crystal; space group; case; method; remark; result; experimental value
Fe3Ni; Immm, #71; -; DFT-r2SCAN; -; formation energy from the elements -0.04 eV/atom; -
Ta2Ru3Co3; Pmm2, #25; point defect Fe_Co (site 1 of 2), sublattice concentration 1/12; r2SCAN+rVV10; doubtful: the cells may be in different spin or electronic states, so their differences needn't come from the stated change; "density of states within about 0.4 eV of the Fermi energy 0.840 states/eV per atom; total magnetic moment per cell 19.99 μ_B"; -
K2TeF2Cl4; I4/mmm; -; DFT-PBEsol; doubtful; m_h* (harmonic average over directions) 1.526 m_0; -
Rb4Ca3Cl10; I4/mmm, #139; -; r2SCAN+rVV10; -; "hole eff. mass (ab plane) 5.1 m_0; c-axis hole mass m_h,c 5.0 m_0"; -
YCu2Al2; I4/mmm, #139; -; DFT-r2SCAN; -; "V_zz at the Y nucleus 4.55 ×10²¹ V/m²; quadrupole asymmetry parameter for yttrium 0.00; V_zz at the Cu nucleus -0.37 ×10²¹ V/m²; quadrupole asymmetry parameter for copper 0.00; unsigned quadrupole coupling constant (QCC) of Cu 1.95 MHz; highest Cu NQR frequency 0.973 MHz"; -
Ca3AgZn3; C2/m, #12; -; DFT-r2SCAN; -; "reflectance at 450 nm 68 %; reflectance at 550 nm 71 %; reflectance at 633 nm 74 %; reflectance at 650 nm 74 %"; -
CaYZn4; Immm, #71; -; DFT-r2SCAN; -; calculated band-gap energy 0.00 eV; -
praseodymium arsenide (PrAs); Fm-3m, #225; (1 1 1) facet, outermost layer a half-occupied layer of Pr, subsurface As; r2SCAN+rVV10; -; mean in-plane tensile surface stress -0.5 N/m; -
C16H20ClNO2; P-1; -; DFT-HSE06; -; calculated band-gap energy 4.56 eV; -
ScTiZn2; Fm-3m; -; DFT-r2SCAN; -; formation energy from the elements -0.30 eV/atom; -
ordered Mg0.5Zn0.5Se; R3m, #160; -; r2SCAN+rVV10 with HSE06 band edges; -; depth of the n-type pinning level below E_C -0.29 eV; -
LaIrIn; P-62m; -; DFT-r2SCAN; -; "average La Bader charge 1.46 e; average Ir Bader charge -1.63 e; average In Bader charge 0.18 e"; -
yttrium oxyfluoride (YOF); I-4, #82; temperature: 300; Boltzmann equation in PET-MAD, on a structure that the potential relaxed and DFT didn't; -; "mean lattice thermal conductivity κ_L at 300 K (BTE, machine learning potential) 1.61 W/m-K; lattice thermal conductivity along the most conductive direction at 300 K from the Boltzmann transport equation with a machine-learned potential 1.77 W/m-K; min. principal κ_L (300 K, BTE, MLIP) 1.29 W/m-K; κ_L anisotropy (max/min) at 300 K from the phonon BTE with an ML potential 1.37; isotopically pure mean κ_L at 300 K (MLIP, BTE) 1.61 W/m-K; mean relative phonon linewidth at 300 K (BTE, machine-learning potential) 4.36 %"; -
(1 1 2) Ti4Zn3Ga surface; Pmmm, #47; slab: large; RPBE; -; energy of adsorption of OH (GGA-RPBE) -1.76 eV; -
calcium peroxide (CaO2); C2/c, #15; -; DFT-r2SCAN; -; "rms displacement of Ca along the a axis at 298 K 0.080 Å; root-mean-square displacement of calcium atoms along b at 298 K 0.076 Å; rms displacement of Ca along c at 298 K 0.078 Å; rms displacement of O along the a axis at 298 K 0.082 Å; root-mean-square displacement of oxygen atoms along b at 298 K 0.087 Å; rms displacement of O along c at 298 K 0.088 Å"; -
PtVTe2; P21/c; -; r2SCAN+rVV10; -; "electron occupation of the 5p subshell per tellurium atom 4.2; E_F-referenced center of mass of the occupied Te 5p partial DOS -3.40 eV"; -
URuGa5; P4/mmm, #123; uniaxially strained by +0.8% along [001]; DFT-PBEsol; -; net magnetic moment μ 0.00 μB/atom; -
Cs4CdCl6; R-3c, #167; -; r2SCAN+rVV10 shifted to the HSE06 gap; -; "refractive index at 589 nm (E ⊥ c) 1.68; refractive index for 589 nm light polarised parallel to the c-axis 1.69"; refractive index = 1.748 (at 589 nm, greatest principal value), refractive index = 1.74 (at 589 nm, middle principal value)
K2U2Se5; Cmce, #64; -; r2SCAN+rVV10; -; "ΔE_hull 2 meV/atom; cohesive energy per atom 4.62 eV/atom; ρ 6.31 g/cm^3"; -
P-6m2 NbN(10-10) on P-6m2 InSe(0001); -; -; r2SCAN+rVV10 with HSE06 band edges; this method failed a lab check: a barrier's change between two metals on one substrate; "E_c − E_F at the interface 0.99 eV; E_F − E_v at the interface 0.11 eV"; -
RbAgThS3; Cmcm; -; r2SCAN + SOC; -; "valence-band spin splitting 0.00 meV; coefficient α of the SOC-induced valence-band spin splitting 0.00 eV Å; spin splitting Δ_CB 0.00 meV; SOC-induced spin-splitting parameter α (conduction band) 0.00 eV Å"; -
RbTlMnBr4; P21/m, #11; -; DFT-HSE06; -; largest unsigned sphere-projected magnetic moment among manganese sites 4.39 μ_B; -
AgAlTeS; Cc, #9; -; r2SCAN+rVV10; -; "electron occupation of the 4d subshell per silver atom 9.9; centre of gravity of the occupied Ag 4d states with respect to the top of the valence band -3.34 eV; electron occupation of the 3p subshell per aluminum atom 1.7; electron occupation of the 5s subshell per tellurium atom 1.7; centre of gravity of the occupied Te 5s states with respect to the top of the valence band -11.04 eV; electron occupation of the 5p subshell per tellurium atom 4.6"; -
ScRhIn4Ga; P4/mmm, #123; -; DFT-r2SCAN; -; "volume-normalised absorption cross-section of a small spherical particle in water over 400–700 nm 14 μm²/μm³; volume-normalised absorption cross-section of a small spherical particle in water over 700–1350 nm 4.4 μm²/μm³"; -
(0 0 1) Mg8Ga surface; I4/mmm, #139; 4.4 Å thick film; MACE-MPA-0 (machine-learned potential); -; surface energy σ 0.67 J/m²; -
TlPbZrTaO6; R3m, #160; -; DFT-r2SCAN; -; "ρ 9.23 g/cm^3; energy above the lowest-energy combination of other phases 46 meV/atom; cohesive energy per atom 6.13 eV/atom"; -
Zr3TaPd12; P4/mmm, #123; -; DFT-r2SCAN; -; "abs(m_spin) on Ta (SOC) 0.14 μ_B; net spin magnetisation including spin-orbit coupling 0.29 μB per formula unit"; -
C16H12Cl2CoN8; P-1; -; r2SCAN+rVV10; -; cell volume per atom 11.0 Å^3/atom; volume = 11.70 Å³/atom (295 K, diffraction)
RbCsAu4AsP; F222; -; revPBE0; -; optical transition energy (median) 3.985 eV; -
YPd2In3; P6/mmm, #191; -; DFT-PBEsol; -; min. optical phonon freq. at Γ (imag. as negative) -47.06 1/cm; -
Ru3IrO8; Immm, #71; neutral point defect V_O, 8n site at (0.25, 0.19, 0), O-rich conditions; DFT-r2SCAN; -; "unrelaxed defect formation energy 4.13 eV; change in net magnetic moment -0.2 μ_B"; -
haydeeite (MgH6Cu3O6Cl2); -; point defect F_O, sublattice concentration 1/18; DFT-PBEsol; -; calculated energy of the lowest unoccupied state relative to the highest occupied state 0.229 eV; -